Q: What does DFT (PBEsol) give for In₂S₃ (Fddd, #70)?
A: The volume is 23 Å³/atom.
Experimentally, In2S3 (R-3c) has a volume of 21.83 Å³/atom (diffraction).

Task: estimate the DFT (PBEsol) result for V2AlC MAX phase (P63/mmc) (+4.5% uniaxial strain along [1-100]).
Answer: volume 12 Å³/atom